Calculated properties

- InZnCuTi (space group F-43m, no. 216): DFT-r2SCAN volume 15.7 Å³ per atom
- LiTi2O4 (space group P2/m): r2SCAN+U (remark: One compound that might be among its lowest competing phases, Li5Ti12O24 (from the Materials Project, space group P3m1, with 123 atoms in its primitive cell), went uncalculated, so the energy above the hull may be too low) energy above hull 2 meV/atom
- In<sub>7</sub>Pd<sub>4</sub>Ba<sub>3</sub> (space group C2/m, no. 12): DFT-r2SCAN electrons per atom (filled shells, Ba 5p) 5.9, band centre from the Fermi level (filled shells, Ba 5p) -13.52 eV, electrons per atom (filled shells, Pd 4d) 9.4, band centre from the Fermi level (filled shells, Pd 4d) -2.80 eV, electrons per atom (filled shells, In 5s) 1.3, band centre from the Fermi level (filled shells, In 5s) -5.27 eV
- Al2BiSb (space group I-42d): HSE06 + spin-orbit coupling undoped conductivity over relaxation time (a, 600 K) 0.00065 ×10¹⁸ per Ω m s, undoped conductivity over relaxation time (a, 900 K) 0.025 ×10¹⁸ per Ω m s, undoped conductivity over relaxation time (c, 600 K) 0.00063 ×10¹⁸ per Ω m s, undoped conductivity over relaxation time (c, 900 K) 0.023 ×10¹⁸ per Ω m s
- Sn<sub>8</sub>FeLa<sub>4</sub> (space group Pmm2, no. 25): DFT-r2SCAN log moment slope with log volume 0.32, hydrostatic bulk modulus 54.0 GPa
- InCoAs (space group Pmn2<sub>1</sub>, no. 31): DFT-r2SCAN interband ε2 (3 eV) 20, interband ε2 (5 eV) 8.0
- CdHg<sub>2</sub>MgS<sub>4</sub> (space group I-42m, no. 121), conduction electrons: HSE06 + spin-orbit coupling Seebeck coefficient at 600 K (doping 1e+18 per cm³) -356 μV/K, Seebeck coefficient at 600 K (doping 1e+19 per cm³) -172 μV/K, Seebeck coefficient at 600 K (doping 1e+20 per cm³) -54 μV/K
- V<sub>3</sub>Hf<sub>2</sub>N<sub>5</sub> (space group P-6m2, no. 187), using the Nb<sub>2</sub>V<sub>3</sub>N<sub>5</sub> cell parameters: DFT (LDA) density of states within about 0.2 eV of the Fermi level 0.371 states/eV per atom